When K3O(N3) [P4/mbm] (compare: mixture) is calculated with RPBE against the same mixture, the energy in RPBE above the mixture of its competing phases is -12 meV per atom.

We ran DFT (r2SCAN) on Ba2MnCrO6 [R-3m] and found that its largest atomic moment is 2.35 μB, its magnetisation is 0.09 T, its size of the spin polarisation at Fermi level is 100 % and its lead of parallel spins over the best other order is -75 meV per magnetic atom.

When KTl2Au3Te3 [R-3c] is calculated with DFT (r2SCAN), the formation energy is -0.41 eV per atom.

When La2RuPt [Pm-3m] is calculated with DFT (r2SCAN), the density is 10.19 g/cm³, the cohesive energy is 5.59 eV/atom and the states at Fermi level is 0.31 per eV per atom.

When a free-standing 2D crystal of ordered SnS1.5Se0.5 [Pmc21] (thickness of 2 layers) is calculated with PBE+D3(BJ), the cleavage energy is 0.34 J/m².

When CsLiS [P213] is calculated with DFT (r2SCAN), the density is 3.52 g/cm³, the energy above competing phases is 35 meV/atom and the cohesive energy is 3.08 eV/atom.

We ran r²SCAN+D4 on Ag2H2OSe [Pm] (+4.5% [010]/[100] shear strain) and found that its calculated smallest direct gap is 0.230 eV.

We ran DFT (r2SCAN) on Th2PbBi [R-3m] and found that its magnetic moment is 0.00 μB per atom.

We ran DFT (PBEsol) on ScPbS2 [P4/mmm] and found that its density of states within about 0.4 eV of the Fermi level is 0.520 states/eV per atom, its shear modulus (Hill average) is 31.70 GPa, its Young's modulus (Hill average) is 83.33 GPa, its highest zone-centre vibration of the computed cell is 239.8 cm⁻¹, its energy of mixing from ScS and PbS in the Fm-3m structure is 264.4 meV/atom and its Poisson's ratio (Hill average) is 0.315.

We ran r²SCAN+U+rVV10 on NaMnCl3 (sodium manganese trichloride) [R-3] (remark: the magnetic order is undecided) and found that its largest atomic moment is 4.49 μB, its magnetisation is 0.00 T and its lead of parallel spins over the best other order is 0.0 meV per magnetic atom.

When antifluorite potassium telluride ((001) biaxial strain, ε = -2%) is calculated with PBE+D3, the volume is 44.0 Å³ per atom. Measurements on unstrained K2Te (Fm-3m) find a volume of 45.15 Å³/atom (diffraction).

When NaPt2Bi3 [R3m] is calculated with DFT (r2SCAN), the density is 11.52 g/cm³, the energy above competing phases is 61 meV/atom, the cohesive energy is 3.49 eV/atom and the states at Fermi level is 0.55 per eV per atom.